Co2 P2 Zr1 in P$\bar{3}$m1, under 3 GPa by HSE06 → calculated energy band gap 0.00 eV
K2 Pu1 S4 Sn1 in P2/m by HSE06 (remark: HSE06 closes the semilocal gap, though in our runs on magnetic salts it nearly always widened so narrow a gap, so its electrons may have settled in another state) → calculated energy band gap 0.00 eV
Mg2 Sn1 Y3 in P$\bar{3}$m1, +2.4% equibiaxial strain in (0001) by MGGAC → calculated energy band gap 0.00 eV
IrCd2 in Fm-3m, on the lattice of IrIn2 by N12-SX → calculated energy band gap 0.00 eV
CaLuCuSe3 in Cmcm by HSE06 → calculated energy band gap 1.89 eV
Cl2 Cs2 I2 Pd1 in Pmm2 by HSE06 → calculated energy band gap 2.20 eV
C$_{10}$H$_{17}$N$_{3}$O$_{5}$ in P$\bar{1}$ by r2SCAN+rVV10 → calculated energy band gap 3.50 eV
O3 Rb1 U1 in Pm$\bar{3}$m by r2SCAN+U → calculated energy band gap 2.42 eV
silicon dioxide (SiO$_{2}$) in P2$_{1}$3 by r2SCAN → calculated energy band gap 6.41 eV [experiment: SiO2 (amorphous): band gap = 8.9 eV (approximate)]
NiPd2As2 in Ibam by HSE06 → calculated energy band gap 0.00 eV
As2 Ca1 K2 Mg1 in P$\bar{4}$m2 by r2SCAN+rVV10 → calculated energy band gap 1.73 eV
Ba2HgS5 in Pnma by HSE06 → calculated energy band gap 2.72 eV
Au2InGaSe4 in I-4 by HSE06 → calculated energy band gap 0.00 eV
TiTa3Nb3 in P21/m by r2SCAN → calculated energy band gap 0.00 eV
Ba2 Pd1 Rh1 Sn4 in Amm2, biaxially strained by +3% in the (100) plane, cell otherwise fixed by PBEsol → calculated energy band gap 0.00 eV
Pt2 Se6 Sn1 in C2/m, uniaxial ε_[010] = +1%, ε$_{⊥}$ = 0 by HSE06+D3(BJ) (remark: doubtful: a control may not isolate what it is meant to, or may not be quite as described) → calculated energy band gap 0.96 eV
cubic magnesium dioxide, -3% equibiaxial strain in (001) by evGW0@PBEsol → calculated energy band gap 7.99 eV [experiment: MgO2 (Pa-3): optical gap = 4.41 eV (nanostructure, UV-Vis absorption)]
Cu2 S2 Se2 Si1 Zn1 in Pmn2$_{1}$ by TASK → calculated energy band gap 1.96 eV
K2 Na1 Nb1 Se4, (100)-oriented film, approximately 12 Å thick, indexed in the ordered unit cell, with S on the outermost Se sites by PBEsol → calculated energy band gap 1.74 eV
YAg2Zn2 in I4/mmm by r2SCAN → calculated energy band gap 0.00 eV
BiSbSeBr in R-3m by HSE06 → calculated energy band gap 0.47 eV
N8 Si3 Zr3 in R$\bar{3}$m by optB88-vdW → calculated energy band gap 1.06 eV
Ag18 K4 Te11 in Fm$\bar{3}$m by r2SCAN+rVV10 → calculated energy band gap 0.00 eV
As1 S3 Sc1 in P2$_{1}$/m by HSE06 → calculated energy band gap 1.38 eV
KAgCl2 in R-3m, on the lattice of KAuCl2 by DD-RSH-CAM → calculated energy band gap 7.57 eV
Co1 La16 Ni11 Rh4 in Fmm2, spin polarization neglected by r2SCAN → calculated energy band gap 0.00 eV
Ge1 La1 N1 Ru1 in P4/nmm by r2SCAN → calculated energy band gap 0.00 eV
O11 Sr3 Te4 in P$\bar{1}$ by HSE06 → calculated energy band gap 4.38 eV
Ag1 Au1 Y2 in Amm2 by SOGGA → calculated energy band gap 0.00 eV
monoclinic lanthanum orthotantalate by r2SCAN → calculated energy band gap 3.97 eV
Ba3 Br3 N1 in C2/m by HSE06 → calculated energy band gap 2.52 eV
Br1 Cr1 S4 Sb2 in C2/m by HSE06 → calculated energy band gap 1.66 eV